1. monoclinic GeAs: r²SCAN+rVV10 (remark: without LO-TO splitting) maximum zone-center phonon frequency (no LO-TO splitting) 310 cm^-1 [measured: highest zone-centre phonon = 308 cm⁻¹ (single crystal, polarized Raman)]
2. monoclinic K2SeS2O6 (P21/c): r²SCAN valence-band separation Ev1 − Ev2 0.00 eV
3. triclinic NpH3CPO5 (P-1): r²SCAN+rVV10 shifted to the HSE06 gap long-wavelength limit of the optical refractive index n∞ 1.66, electronic dielectric constant 2.77, real part of the complex refractive index at 589 nm 1.69, double refraction at long wavelengths 0.117, birefringence (λ = 589 nm) 0.111, Abbe no. 44
4. Ag (001)/BaSO4 (001) (baryte structure): r²SCAN+rVV10 (remark: this method failed a lab check: a work of adhesion's change between two substrates) separation work 0.44 J m-2, work of adhesion (lesser of the work of separation and twice the metal surface energy) 0.44 J m-2, contact angle θ 131 °
5. orthorhombic CaBiVO5 (Pbca): r²SCAN shifted to the HSE06 gap absorption threshold for vertical transitions at α = 1 μm⁻¹ 4.68 eV, computed absorption onset relative to the band gap 0.06 eV, absorption threshold for vertical transitions at α = 10 μm⁻¹ 4.73 eV, absorption coefficient at 589 nm from direct transitions 0.00 per μm, photovoltaic efficiency limit of a 0.5 μm film from direct optical transitions 0.0 %
6. trigonal CaMgBe2H8 (P-3): r²SCAN density of states effective mass for electrons 2.7 m_e, conduction-band effective DOS at 300 K 1.1e+20 per cm³, ΔE to next CB 1.24 eV, hole effective mass mp* 1.9 m_e, valence band DOS mass 4.2 m_e, valence-band effective DOS at 300 K 2.2e+20 per cm³
7. orthorhombic CaZnGa (Pnma): r²SCAN (remark: metallic, and in good metals electrons carry most of the heat) Pugh ratio (K/G) 1.38, compressional wave velocity 4.82 km s⁻¹, transverse sound velocity 2.93 km s⁻¹, average elastic wave velocity vm 3.23 km s⁻¹, Debye temperature TD 351 K, κph,min 0.79 W m-1 K-1
8. honeycomb Na2IrO3: r²SCAN mean Bader effective charge QB of Na 0.87 e, mean Bader effective charge QB of Ir 1.64 e, mean Bader effective charge QB of O -1.13 e
9. MgZnO2 (P3m1), +1.5% uniaxial strain along [11-20]: r²SCAN average volume per atom 11.9 Å³/atom
10. zinc-blende ZnSe (F-43m), Al on Zn's site next to Al on Zn's site: r²SCAN binding energy Eb for Al(Zn)⁺¹ + Al(Zn)⁺¹ → (Al(Zn)-Al(Zn))⁺² (positive means attraction) -0.40 eV
11. rhombohedral Zr6RuIn (R-3): r²SCAN lightness (L*) 80, a* 0.00, b* 3, C*ab 3
12. monoclinic La2Y3Ga4 (P21/c): r²SCAN ΔEf -0.69 eV/atom